Calculated properties

formula & space group & case & theory & result & experiment \\
\hline
MgZnSe$_{2}$ & P3m1, trigonal & -0.5% isotropic strain within the (0001) plane & SevenNet-l3i5 (machine-learned potential) & strain energy per atom 0.341 meV atom⁻¹; direction-averaged in-plane stress σ$_{ip}$ (positive for tension) -0.429 GPa & - \\
w-boron nitride & - & - & PET-OMat-S (machine-learned potential) & frequency of the lowest Γ-point optical mode (negative values denote imaginary frequencies) 456.4 1/cm; lattice thermal conductivity (κ$_{xx}$ + κ$_{yy}$ + κ$_{zz}$)/3 at 300 K 629.2 W/(m K); 300 K lattice thermal conductivity (LTC) transverse to the c axis 650.3 W/(m K); phonon thermal conductivity along the c-axis at 300 K 586.9 W/(m K); direction-averaged lattice contribution to the thermal conductivity at 300 K with every element isotopically pure 1170 W/(m K) & BN (cubic, F-43m): thermal conductivity 6 W/(cm K) (polycrystal); BN (hexagonal, P63/mmc): thermal conductivity 3 W/(m K) (along c, approximate value); BN (phase not stated): thermal conductivity 390 W/(m K) (polycrystal, in the basal plane, 300 K, pyrolytic, 4.4% porosity) \\
NaMg4BN4 & R-3m & - & HSE06 & calculated E$_{g}$ (direct) 2.02 eV & - \\
Y$_{3}$Tl$_{2}$Zn & P-3m1, trigonal & - & LDA & average DOS within approximately ±0.4 eV of the Fermi level 0.677 states/eV per atom; enthalpy of mixing ΔH$_{mix}$ from the Pm-3m end members YTl and YZn 7.157 meV atom⁻¹ & - \\
Cs$_{5}$AgAs$_{2}$ & R-3m, rhombohedral & - & r2SCAN+rVV10 & net magnetization 0.00 μB/atom & - \\
Ru$_{2}$NbAl & Fm-3m, cubic & - & r²SCAN & volume 14.6 Å^3/atom & volume 14.43 Å³/atom (diffraction) \\
AuCu3-type MgPd$_{3}$ & - & - & r²SCAN & volume 15.2 Å^3/atom & - \\
VCr$_{2}$SiB$_{4}$ & Pmmm, orthorhombic & - & PBE & density 5.52 g/cm³; decomposition energy (negative if stable) 17 meV atom⁻¹; cohesive energy E$_{c}$ 5.94 eV atom⁻¹; density of states at the Fermi level 0.37 per eV per atom & - \\
NBrO$_{3}$ & Cm, monoclinic & - & r2SCAN+D4 & formation energy per atom -0.06 eV atom⁻¹ & - \\
PtMg$_{2}$ & Fm-3m, cubic & - & PBEsol & frequency of the lowest Γ-point optical mode (negative values denote imaginary frequencies) 202.6 1/cm & - \\
SrZrTe$_{6}$ & Amm2, orthorhombic & 2D form, 2 layers thick & PBE+D3(BJ) & cleaving energy 0.54 J m-2 & - \\
LuYO$_{2}$Br$_{2}$ & Pmma, orthorhombic & - & DD-r2SCANH with spin-orbit coupling & calculated band-gap energy 6.71 eV & - \\